Simulation summary

r²SCAN gives LiGdPtSn (F-43m) a linear pressure coefficient of Eg of 26.3 meV/GPa, a theoretical V(dE_g/dV) of -2.62 eV, a theoretical rate of change of the minimum vertical gap with the natural logarithm of volume of -2.05 eV, a logarithmic derivative of the magnetic moment with respect to volume of 0.04 and a bulk modulus under hydrostatic loading of 99.7 GPa. r²SCAN predicts that HfTiNb (P-3m1) has a total magnetic moment per atom of 0.00 μB per atom. r²SCAN predicts that Rb₂KCuO₂ (Pnnm) has an EFG tensor eigenvalue Vzz for O of 4.97 ×10²¹ V/m², an electric field gradient asymmetry η at the oxygen nucleus of 0.39, a magnitude of the O quadrupole coupling constant of 3.07 MHz and a highest nuclear quadrupole resonance frequency of oxygen of 0.897 MHz. r2SCAN + SOC gives dizinc pyrophosphate (C2) a spin-orbit-induced spin splitting in the valence band of 0.00 meV and a conduction band spin-splitting energy of 0.00 meV. r²SCAN gives diindium trisulfide (R-3c) a highest longitudinal-optic (LO) polar mode frequency of 321 cm⁻¹. r2SCAN + SOC predicts that holes in CuInSiTe4 (I-4) (remark: The undoped crystal's own electrons and holes change the coefficient by 10 μV/K or more up to 10¹⁸ per cm³ at 900 K, and the second set's often at heavier doping and lower temperature too. Those values hang on the gap, and on giving electrons and holes the same relaxation time. r2SCAN usually makes a gap too narrow. HSE06 gives these bands a gap of 1.51 eV) has an absolute Seebeck coefficient S(T = 600 K) at doping level N = 1e+18 cm⁻³ of 552 uV/K, an absolute Seebeck coefficient S(T = 600 K) at doping level N = 1e+19 cm⁻³ of 362 uV/K, an absolute Seebeck coefficient S(T = 600 K) at doping level N = 1e+20 cm⁻³ of 215 uV/K and an absolute Seebeck coefficient S(T = 600 K) at doping level N = 1e+21 cm⁻³ of 107 uV/K. r2SCAN+rVV10, against HSE06's band edges gives a Na atom occupying a Cd lattice site in ordered Mg₀.₂₅Cd₀.₇₅I₂ (P6₃mc) an acceptor level position above Ev of 0.68 eV, a deepest defect level measured from the nearest band edge of 0.68 eV, an acceptor-related emission peak energy of 1.53 eV and a classical capture barrier of 0.64 eV. r2SCAN+rVV10 predicts that Fr6IBr5 (C2/m) has a volume of 51.5 A^3/atom. GGA-PBEsol gives wurtzite beryllium monoxide (remark: without LO-TO splitting) a maximum zone-center phonon frequency (no LO-TO splitting) of 871 cm⁻¹. When it is measured, the highest zone-centre phonon is 1097 cm⁻¹ (bromellite, Raman). rev-vdW-DF2 gives vanadium(IV) selenide (R3m) (with the lattice vectors of TaSe₂) a nearest-neighbor distance averaged over all atoms of 2.526 angstrom and an avg. NN distance at the V site (6 neighbors) of 2.527 angstrom. r²SCAN gives ScIr₃B₂ (P6/mmm) an EFG tensor eigenvalue Vzz for Sc of -0.30 ×10²¹ V/m², an electric field gradient asymmetry η at the scandium nucleus of 0.05, a magnitude of the Sc quadrupole coupling constant of 1.58 MHz, a highest nuclear quadrupole resonance frequency of scandium of 0.338 MHz and an electric field gradient asymmetry η at the boron nucleus of 0.01. r2SCAN+rVV10 predicts that PuH₂Br (R-3m) has a theoretical minimum direct band gap of 0.91 eV. r²SCAN predicts that CdSrPBr (R3m) has a me* of 0.19 m_0. DD-r2SCANH with spin-orbit coupling gives Lu2TiO5 (Cmcm) a theoretical band-gap energy of 5.73 eV. vdW-DF3-opt2 gives zinc-blende ZnSe (F-43m) a theoretical band-gap energy of 1.08 eV. As measured, ZnSe (F-43m) has a band gap of 2.82 eV. r2SCAN+U gives Ba₄Mn₃ZrO₁₂ (R-3m) a one-dimensional rms displacement of Ba atoms at 0 K of 0.036 angstrom, a one-dimensional rms displacement of Mn atoms at 0 K of 0.034 angstrom, a one-dimensional rms displacement of Zr atoms at 0 K of 0.031 angstrom and a one-dimensional rms displacement of O atoms at 0 K of 0.057 angstrom.